Calculated properties

| compound | symmetry | system | method | remark | result | expt. |
|---|---|---|---|---|---|---|
| Nb4Pt5Sn5 | I-4, no. 82 | neutral Pt monovacancy (8-fold site), 28-atom host supercell | DD-r2SCANH | - | computed maximum gap around the Fermi energy 0.837 eV; computed HOMO-LUMO gap 0.837 eV | - |
| MgCd6Se3Te4 | R3m, no. 160 | neutral Te monovacancy (site 3 of 4), 42-atom host supercell | HSE06 hybrid DFT | - | computed maximum gap around the Fermi energy 1.283 eV; computed HOMO-LUMO gap 1.283 eV | - |
| stannite copper cadmium germanium selenide | - | - | HSE06 hybrid DFT | doubtful | computed maximum gap around the Fermi energy 0.863 eV | band gap = 1.2 eV (tetragonal stannite, single crystal, 300 K, optical absorption) |
| SnSi11 | C222 | - | HSE12 | - | computed maximum gap around the Fermi energy 1.258 eV; computed HOMO-LUMO gap 1.258 eV | - |
| In2Al4P5Sb | Cm, no. 8 | neutral Al monovacancy (site 2 of 4), 36-atom host supercell | HSE06 hybrid DFT | doubtful | computed maximum gap around the Fermi energy 0.633 eV | - |
| Zn4S2SeTe | I-4, no. 82 | As atom occupying a Se lattice site, on 1 of 5 sublattice sites | HSE06 hybrid DFT | - | computed maximum gap around the Fermi energy 1.532 eV; computed HOMO-LUMO gap 0.711 eV; total magnetic moment per cell 1 μB; maximum site-projected spin moment 0.329 μB | - |
| CaV2O5 | Pmmn, no. 59 | Ir atom occupying a vanadium lattice site, on 1 of 8 sublattice sites | HSE06 hybrid DFT | - | computed maximum gap around the Fermi energy 1.283 eV; computed HOMO-LUMO gap 1.283 eV; total magnetic moment per cell 0.000 μB; maximum site-projected spin moment 0.816 μB | - |
| Cd4ZnS4Te | Imm2, no. 44 | neutral native Cd interstitial, 30-atom host supercell | r2SCAN meta-GGA | - | computed maximum gap around the Fermi energy 0.447 eV; computed HOMO-LUMO gap 0.000 eV | - |
| Zn3Ta2O8 | C2/c, no. 15 | Lu atom occupying a Ta lattice site, on 1 of 4 sublattice sites | DD-PBE0 | - | computed maximum gap around the Fermi energy 4.211 eV; computed HOMO-LUMO gap 0.000 eV; total magnetic moment per cell 2 μB; maximum site-projected spin moment 0.653 μB | undoped Zn3Ta2O8 (C2/c): band gap = 4.5 eV (powder, UV-Vis diffuse reflectance) |
| Sr2PbO4-type cadmium stannate | - | C atom occupying an O lattice site (5-fold site), on 1 of 16 sublattice sites | r2SCAN meta-GGA | - | computed maximum gap around the Fermi energy 0.519 eV; computed HOMO-LUMO gap 0.519 eV | - |
| Ga5NPAs3 | Imm2, no. 44 | S atom occupying a N lattice site, on 1 of 5 sublattice sites | BEEF-vdW | - | computed maximum gap around the Fermi energy 0.259 eV; computed HOMO-LUMO gap 0.000 eV | - |
| YSc3Al2N6 | P2/m, no. 10 | neutral Al monovacancy, 24-atom host supercell | rSCAN | - | computed maximum gap around the Fermi energy 0.504 eV; computed HOMO-LUMO gap 0.000 eV | - |
| InGaO3 II | - | - | vdW-DF3-opt2 | - | computed maximum gap around the Fermi energy 1.514 eV; computed HOMO-LUMO gap 1.514 eV | InGaO3 (β-Ga2O3 type, C2/m): band gap = 3.3 eV (approximate) |
| Y6NiI10 | P-1, no. 2 | - | HSE06 hybrid DFT | - | computed maximum gap around the Fermi energy 0.994 eV; computed HOMO-LUMO gap 0.994 eV | - |
| ZrSeTe | - | I atom occupying a Se lattice site in a sheet, on 1 of 12 sublattice sites | HSE06 hybrid DFT | - | computed maximum gap around the Fermi energy 0.406 eV; computed HOMO-LUMO gap 0.000 eV | - |
| Na2TlSbI6 | R3 | neutral I vacancy (site 2 of 2), 30-atom cell | HISS | - | computed maximum gap around the Fermi energy 1.780 eV; computed HOMO-LUMO gap 1.780 eV; total magnetic moment per cell 1 μB; maximum site-projected spin moment 0.526 μB | - |